compound & method & unit cell volume [Å³] \\
\hline
CuBe (CsCl type, Pm-3m, Z = 1) & experiment & 19.79 \\
TiFe2 (P63/mmc, Z = 4, powder, energy-dispersive XRD at zero pressure) & experiment & 155.4 \\
Tl2Ba2CaCu2O8 (I4/mmm, 30 atoms per cell) & experiment & 434 \\
Ca3CoRhO6 (R-3c, hexagonal axes, 66 atoms per cell) & experiment & 786.9 \\
AgBiSr (BeZrSi type, P63/mmc, Z = 2) & experiment & 174.6 \\
VF2 (P42/mnm, Z = 2, diffraction) & experiment & 74.63 \\
Na3ClO (Pm-3m, 5 atoms per cell, diffraction) & experiment & 90.88 \\
NiAs (B8_1, P63/mmc, Z = 2) & experiment & 57.21 \\
PtIn2 (fluorite, Fm-3m, 12 atoms per cell) & experiment & 256.4 \\
Ca2SiH2O5 (Pbca, Z = 8, diffraction) & experiment & 928.8 \\
KZnH5C2P2O6 (P-1, 68 atoms per cell, 293 K, diffraction) & experiment & 760.1 \\
Ba2CaCu2O6 (I4/mmm, 22 atoms per cell) & experiment & 326.1 \\
PbO (orthorhombic beta, Pbcm, 8 atoms per cell, powder, 295 K, Pbcm setting, neutron diffraction) & experiment & 153.8 \\
SrPr2O4 (Pna21, 28 atoms per cell, diffraction) & experiment & 444 \\
Dy2CuGe4O12 (P-1, 19 atoms per cell, diffraction) & experiment & 251.5 \\
EuFI (PbFCl type, P4/nmm, 6 atoms per cell) & experiment & 157.6 \\
K2P2H2O7 (P-1, Z = 4, diffraction) & experiment & 739.8 \\
CaC2 (P-1, Z = 1, diffraction) & experiment & 48.97 \\
HoSe (Fm-3m, 8 atoms per cell, diffraction) & experiment & 181.9 \\
C9H6N2O5 (P-1, 44 atoms per cell, 293 K, diffraction) & experiment & 458.4 \\
Hg3AsClO4 (P213, Z = 4, diffraction) & experiment & 588.3 \\
UVN2 (Pnma, Z = 4, diffraction) & experiment & 185.2 \\
Co2Ta (β, C15 Cu2Mg type, Fd-3m, Z = 8, high-temperature phase) & experiment & 303.5 \\
Pb2CBr2O3 (P4/mbm, 32 atoms per cell, diffraction) & experiment & 629.4 \\